DFT results

Within PET-MAD-S 1.6+D3(BJ) (machine-learned potential), Al7P3AsSb3 [R3m] is found to have a G$_{VRH}$ of 35.86 GPa, an E$_{Hill}$ of 91.05 GPa, a c$_{11}$ of 116.1 GPa, a c$_{12}$ of 41.74 GPa, a c$_{13}$ of 35.15 GPa and a c$_{33}$ of 137.5 GPa. In the lab, Hg2TeO3 (Pma2) shows a volume of 19.69 Å³/atom (diffraction). orthorhombic mercury(I) tellurite [No. 28] was studied in r2SCAN+rVV10, where its V/N equals 19.4 Å^3/atom. Within r2SCAN with HSE06 band edges, the Sc$_3$Si$_5$/CdS (000$\bar{1}$) contact (remark: this method failed a lab check: a barrier's change between two contacts on one III–V crystal; this method failed a lab check: a barrier's change between two nitrides or other such compounds on Si or Ge) is found to have a Schottky barrier to the conduction band of -0.0895 eV and a Schottky barrier to the valence band of 2.25 eV. trigonal MnCrSb$_2$ [No. 164] was studied in r2SCAN+SOC, where its MAE per unit volume equals 0.73 MJ/m³, its E$_{MCA}$ equals 0.20 meV per magnetic atom, its μ₀H_a equals 1.9 T, its magnetic hardness parameter equals 1.01, its theoretical maximum energy product equals 178 kJ/m³ and its μ₀M_spin equals 0.95 T. Within PET-OMAD-S (machine-learned potential), cubic RuTa$_3$ [No. 223] is found to have a compression modulus of 221 GPa. The (110) surface plane of orthorhombic SnZrTe$_4$ [No. 74] (14.0 Å film) was studied in OFR2, where its electronic density of states near the Fermi level (within about 0.2 eV) equals 0.292 states/eV per atom. monoclinic PuRb$_2$O$_2$Br$_4$ [No. 12] was studied in r2SCAN+rVV10, where its E_above_hull equals 77 meV/atom, its atomization energy per atom equals 3.93 eV atom⁻¹, its crystal density equals 4.73 g/cm3 and its SOC-corrected formation energy equals -2.076 eV atom⁻¹. trigonal Ga$_2$AlAg$_3$S$_6$ [No. 159] (+2.4% uniaxial strain along [11-20], other dimensions held) was studied in DFT (PBEsol), where its calculated band gap equals 0.95 eV. Within EV93, orthorhombic ZnNi$_2$Sc$_2$ [No. 71] is found to have an electronic density of states near the Fermi level (within about 0.2 eV) of 0.644 states/eV per atom. CaY2BiO6 [R3] was studied in r2SCAN meta-GGA, where its valence-band separation E$_{v1}$ − E$_{v2}$ within the VBM spin channel equals 1.31 eV. GePoTe [P21/m] was studied in r2SCAN+rVV10, where its optical reflectivity at a wavelength of 589 nm equals 63.99 %, its index of refraction at 589 nm equals 2.217, its Im(ñ) at 589 nm equals 3.778, its index of refraction at 193 nm equals 1.145 and its Im(ñ) at 193 nm equals 1.756. monoclinic SnLa$_3$Te$_2$ [No. 15] was studied in r2SCAN+rVV10, where its stiffness coefficient c$_{11}$ equals 93.2 GPa, its stiffness coefficient c$_{12}$ equals 28.6 GPa, its stiffness coefficient c$_{13}$ equals 43.8 GPa, its stiffness coefficient c$_{22}$ equals 96.3 GPa, its stiffness coefficient c$_{23}$ equals 44.4 GPa and its stiffness coefficient c$_{33}$ equals 80.0 GPa.